Computed values

compound & space group & system & functional & remark & result & lab value \\
\hline
tetragonal Sr2Ca2In2N & I4_1/amd & - & r2SCAN meta-GGA & - & mean Bader atomic volume of strontium 20.7 Å³; mean Bader atomic volume of calcium 16.3 Å³; mean Bader atomic volume of indium 48.2 Å³; mean Bader atomic volume of nitrogen 21.7 Å³ & - \\
amorphous Ti0.8Mg0.2O1.8 on GaN & - & - & dielectric-dependent PBE0 & a learned potential made the glass & calculated energy gap of the insulator 4.95 eV & - \\
V2Rh9Cu & P4/mmm & - & r2SCAN meta-GGA & - & D(E_F) 0.83 per eV per atom & - \\
monoclinic C3Cl3N3 & C2/c & at a pressure of 4 GPa & SevenNet-0+D3(BJ) (machine-learned potential) & - & V/N 14.0 Å3/atom & C3Cl3N3 (Pmmn) at ambient pressure: volume = 21.63 Å³/atom (diffraction) \\
rhombohedral Cd4Ta3SbO14 & R-3m & - & HSE06 hybrid DFT & - & calculated energy gap 3.59 eV & - \\
orthorhombic Rb2CuTaSe4 & Fddd & tantalum-on-copper antisite defect & HSE06 hybrid DFT & - & transition level ε(+/0) measured from the VBM 1.14 eV; transition level ε(+/0) measured down from the CBM 1.77 eV & - \\
amorphous silicon-selenium-sulfur (13 at.% Si, 68 at.% Se and 19 at.% S) & - & - & r2SCAN+rVV10 & a learned potential made the glass & mass density 3.468 g/cm3; elastic modulus (E) 11.231 GPa; average coordination number 2.267; mean bond distance 2.277 Å; energy of formation -0.132 eV/atom & - \\
hexagonal SrAl3 & P6_3/mmc & - & r2SCAN meta-GGA & - & modulus of elasticity in shear 36.1 GPa; elastic modulus (E) 89.4 GPa; negative ratio of transverse to axial strain 0.24; ρ 3.19 g/cm3; incompressibility K 56.5 GPa; A^U 0.02 & - \\
orthorhombic Co5Ga6 & Immm & - & r2SCAN meta-GGA & - & ρ 8.68 g/cm3; decomposition energy (negative if stable) 11 meV/atom; cohesive energy E_c 3.88 eV/atom; N(E_F) 0.40 per eV per atom & - \\
LaTaON2 & Fmmm & (110) surface, ending in ON over La2Ta2N2, from the bulk band edges & HSE06 hybrid DFT & - & surface electron affinity (EA) 3.48 eV & - \\
Cu2GeS3 & Imm2 & -1.2% uniaxial strain along [001] & r2SCAN meta-GGA & - & V/N 18.3 Å3/atom & - \\
cubic WCu3 & Pm-3m & lattice fixed to that of WRu3 & DFT (PBEsol) & - & lowest optical phonon frequency at Γ (imaginary shown as negative) 81.53 cm⁻¹ & - \\
rhombohedral InGeS3 & R-3 & - & r2SCAN+rVV10 & - & net magnetization 0.00 Bohr magnetons per atom & - \\
monoclinic GeSi2O6 & C2/c & - & r2SCAN meta-GGA & - & Frohlich constant for electrons 1.86; stabilisation energy of the electron polaron 167 meV; effective mass of the electron polaron 0.79 m₀; valence-band Fröhlich constant 4.40; E_b (hole polaron) 412 meV; hole polaron effective mass 11 m₀ & - \\
defect chalcopyrite ZnGa2Se4 & I-4 & - & r2SCAN shifted to the HSE06 gap & - & ordinary refractive index at 589 nm 2.77; real part of the refractive index for E ∥ c at 589 nm 2.78 & - \\
cubic PdCuAuZn & F-43m & - & r2SCAN meta-GGA & - & C_abs/V of a small sphere in water (400–700 nm) 31 μm²/μm³; C_abs/V of a small sphere in water (700–1350 nm) 2.8 μm²/μm³ & - \\
monoclinic Pb3WO6 & P2_1/c & - & r2SCAN+rVV10 & - & distance to the convex hull 45 meV/atom; cohesive energy E_c 5.22 eV/atom; ρ 8.82 g/cm3; DFT+SOC formation energy -1.658 eV/atom & - \\
Ta2WRe & Fm-3m & - & r2SCAN meta-GGA & - & net magnetization 0.00 Bohr magnetons per atom & - \\
rhombohedral LiMg2AtO6 & R3 & - & r2SCAN meta-GGA & - & number of 6p electrons per astatine atom in filled states 1.5; band center ε_6p − E_VBM of occupied At states -5.05 eV; number of 2p electrons per oxygen atom in filled states 5.1; band center ε_2p − E_VBM of occupied O states -1.66 eV & - \\
monoclinic MgFeP4O12 & C2/c & at a temperature of 600 K & r2SCAN+U & - & third-order anharmonic force in classically sampled thermal configurations as a percent of the harmonic force 18 & - \\
orthorhombic TaW & Cmmm & (0 1 0) face & r2SCAN meta-GGA & - & surface energy σ 2.95 J m-2 & - \\
1T-rhodium ditelluride & - & - & PBEsol+SOC & - & ħΩ_p 5.2 eV; square root of the mean-square Fermi velocity 0.67 ×10⁶ m/s; N(E_F) for both spins 0.53 per eV per atom; total e–ph coupling constant 0.61; transport e-ph coupling strength (λ_tr) 0.62; energy below which phonons contribute 50% of the transport coupling constant λ_tr 10 meV & - \\
Ba2CaAl2P4 & C2/m & - & r2SCAN+rVV10 & - & elastic constant C44 23.2 GPa; elastic constant C55 29.9 GPa; elastic constant C66 36.7 GPa; elastic constant C15 1.3 GPa; elastic constant C25 0.0 GPa; elastic constant C35 8.5 GPa & - \\
La2NTeF & I-4m2 & - & HSE06 hybrid DFT & - & calculated E_g^dir 2.77 eV; calculated band gap in the presence of spin-orbit coupling 2.43 eV; calculated smallest same-k valence-to-conduction gap with SOC 2.50 eV & - \\